First-principles data

Task: estimate the r2SCAN result for Ti3W (P21/m).
Answer: E_hull 69 meV atom⁻¹, crystal binding energy relative to isolated atoms 5.46 eV/atom, total density of states (TDOS) at EF 1.42 per eV per atom, bare Sommerfeld coefficient 13.44 mJ/(mol K²), D_calc 8.09 g cm⁻³ and formation energy with SOC 0.050 eV/atom

Task: estimate the r2SCAN+rVV10 result for 1T-tantalum diselenide (TaSe2).
Answer: E_hull 28 meV atom⁻¹, crystal binding energy relative to isolated atoms 5.49 eV/atom, total density of states (TDOS) at EF 0.53 per eV per atom, bare Sommerfeld coefficient 3.72 mJ/(mol K²), D_calc 8.49 g cm⁻³ and formation energy with SOC -0.906 eV/atom
As measured, TaSe2 (P-3m1) has a density of 8.569 g/cm³ (1T). As measured, TaSe2 (P63/mmc) has a Sommerfeld coefficient of 4.5 mJ/(mol K²) (with the Fermi surface partly gapped by charge-density waves, from the heat capacity).